Crystal & Symmetry & System & Theory & Remark & Theoretical band gap Eg [eV] & experimental value \\
\hline
rock-salt calcium monoselenide & - & - & DFT-PBEsol & - & 1.87 & band gap = 3.85 eV (NaCl structure, 2 K, indirect, X-Gamma) \\
Tl2PtI5Cl & Pc & - & DFT-HSE06 & - & 1.36 & - \\
LiC & Immm & +1.6% (001) biaxial strain & GW (G0W0@PBE) & - & 5.56 & - \\
rock-salt caesium fluoride & - & - & HSE06@PBE & - & 7.49 & band gap = 9.8 eV (rock salt, mostly low-temperature values) \\
cubic tungstic oxide & - & - & HSEsol & - & 1.58 & WO3 (monoclinic): band gap = 2.6 eV (approximate value) \\
sphalerite-type cadmium(II) telluride & - & under uniaxial strain of -1% in the [111] direction & PBE0 & - & 2.11 & unstrained CdTe (F-43m): band gap = 1.4 eV (298 K, direct) \\
Cd3Y2Pb3 & P-6m2 & - & DFT (LDA) & - & 0.00 & - \\
Cs2CaMgF6 & Fm-3m & - & r2SCAN0 & - & 10.91 & - \\
NbVMo & I4mm & - & RPBE & - & 0.00 & - \\
La2ThSnTe3 & Cc & - & DFT-HSE06 & - & 0.00 & - \\
HoCuAsH & P4/nmm & - & DFT-HSE06 & 4f levels left out & 0.00 & - \\
AgInO2 & P63/mmc & on the lattice of AgGaO2 & DFT (LDA) & - & 0.72 & unstrained AgInO2 (α, delafossite, R-3m): band gap = 1.92 eV \\
BeAl2SnAs4 & I-4 & - & DFT-r2SCAN & - & 1.20 & - \\
rhombohedral lead scandium tantalum oxide & - & - & DFT-HSE06 & - & 4.08 & - \\
HfI2Cl2 & P2/c & - & HSE06+D3 & - & 3.30 & - \\
tungsten disulphide & - & atomically thin sheet, +2% in-plane biaxial strain & PW91 & - & 1.36 & - \\
lithium metaaluminate & I41/amd & - & r2SCAN+rVV10 & - & 7.18 & - \\
MoSeTe & - & atomically thin sheet, two monolayers stacked with a 180° twist, selenium above molybdenum & DFT-HSE06 & - & 1.16 & - \\
TiRu2Ta & P4/mmm & - & DFT-r2SCAN & - & 0.00 & - \\
Cu2CdGeTe4 & I-42m & - & DFT-HSE06 & - & 0.34 & - \\
antifluorite lithium sulphide & - & -2.4% (111) biaxial strain & HSE06@PBE & - & 4.24 & - \\
Sc2RuGe2 & C2/m & - & DFT-r2SCAN & - & 0.00 & - \\
LiTmF4 & P4/nbm & - & DFT-HSE06 & 4f levels left out & 10.01 & - \\
LaOs4Sb12 & Im-3 & external pressure of 4 GPa & DFT-PBE & - & 0.00 & LaOs4Sb12 (Im-3) at ambient pressure: band gap = 0 eV (a metal, no gap) \\
Bi2S2IBr & Pmm2 & - & DFT-HSE06 & - & 1.88 & - \\
WMoS2Se2 & Pm & -4.5% (001) biaxial strain & HSE06@PBE & - & 1.38 & WMoS2Se2 (alloy, P63/mmc): optical gap = 1.74 eV (nanostructure, UV-Vis absorbance) \\
AlB2-type lutetium diboride & - & (11-20) facet, slab thickness = 11.3 Å & rev-vdW-DF2 & - & 0.00 & - \\
hexagonal nickel monosulfide & - & external pressure of 15 GPa & DFT-PBEsol & - & 0.00 & NiS (hexagonal NiAs-type, low-temperature phase, P63/mmc) at ambient pressure: band gap = 0.15 eV (single crystal, optical reflectivity) \\
LiMgAs & F-43m & at 5 GPa & GW (G0W0@PBEsol) & - & 1.95 & - \\
KMnFeSe3 & C2221 & - & DFT-HSE06 & - & 1.46 & - \\
Cs2YAcO4 & P3m1 & start: r²SCAN & GW (G0W0@r2SCAN) & - & 4.51 & - \\
In2PAs & P-4m2 & - & GW (G0W0@PBE) & - & 0.60 & - \\